First-principles data

Task: estimate the r2SCAN+D4 result for Pt3O4F4 in C2/m.
Answer: theoretical minimum vertical gap between the valence and conduction bands 0.63 eV

Q: What does HSE06 give for Ge(NH3)Br2 in Cm?
A: The theoretical minimum vertical gap between the valence and conduction bands is 3.58 eV.

Q: What does HSE06 give for Li2ErBiTe4 in R-3m (remark: 4f levels left out)?
A: The theoretical minimum vertical gap between the valence and conduction bands is 1.78 eV.

Task: estimate the HSE06 result for Ba2SnAs2S6 in P-3.
Answer: theoretical minimum vertical gap between the valence and conduction bands 2.35 eV

Q: What does r2SCAN give for BaP2N4 in Ima2?
A: The theoretical minimum vertical gap between the valence and conduction bands is 3.50 eV.

Q: What does PBE give for Sr2InRuO6 in P2_1/c?
A: The theoretical minimum vertical gap between the valence and conduction bands is 0.73 eV.

Q: What does HSE06 give for KAsF6 in Fm-3m?
A: The theoretical minimum vertical gap between the valence and conduction bands is 8.39 eV.

Q: What does r2SCAN give for K2CN2 in P6_3mc?
A: The theoretical minimum vertical gap between the valence and conduction bands is 2.98 eV.

Q: What does PBE give for RbNa2BO3 in Pmmn?
A: The theoretical minimum vertical gap between the valence and conduction bands is 3.18 eV.

Task: estimate the HSE06 result for Li2CO3 in C2.
Answer: theoretical minimum vertical gap between the valence and conduction bands 7.55 eV
Experiment gives Li2CO3 (C2/c) an optical gap of 7.5 eV (roughly, between 7.1 and 7.6 eV by the onset's assumed shape, at 295 K, by reflection electron energy loss spectroscopy).

Task: estimate the r2SCAN result for CsLi5S3 in Pnnm.
Answer: theoretical minimum vertical gap between the valence and conduction bands 3.50 eV

Q: What does HSE06 give for Zr2N2Se in P6_3/mmc?
A: The theoretical minimum vertical gap between the valence and conduction bands is 2.49 eV.